Simulation summary

rhombohedral KNaCu₄P₂ (R3m); HSE06; computed smallest direct band-gap energy Eg,dir: 1.85 eV; mass density: 3.24 g/cc; formation energy ΔEcp relative to the most competing phases: 48 meV per atom
tetragonal NaAgO (I4/mmm); HSE06; computed smallest direct band-gap energy Eg,dir: 2.61 eV
rhombohedral Ru₂Se₃S (R-3); HSE06; computed smallest direct band-gap energy Eg,dir: 1.39 eV
ReAlGe (P4/nmm); r²SCAN+rVV10; computed smallest direct band-gap energy Eg,dir: 1.02 eV
cubic Mg₂Si (Fm-3m); HSE06; computed smallest direct band-gap energy Eg,dir: 2.57 eV; vs experimental value: smallest direct gap 2.1 eV (fluorite, Γ15 to Γ1 transition, from optical spectra)
rhombohedral Sr₂CaBr₆ (R-3); HSE06; computed smallest direct band-gap energy Eg,dir: 5.59 eV
NaV2O5 (Pmmn); r2SCAN; computed smallest direct band-gap energy Eg,dir: 0.88 eV; vs experimental value: optical gap 0.9 eV (single crystal, 300 K, ellipsometry)
Li2Mn3Te4 (I-42m); HSE06; computed smallest direct band-gap energy Eg,dir: 2.81 eV